What is the first electron affinity of Kr? It is zero or negative, since the atom doesn't bind an extra electron. The first electron affinity of Ar is not positive, as its atom forms no stable anion. For Nd, the first electron affinity is 9.4 kJ/mol. The first electron affinity of Re is 5.8 kJ/mol.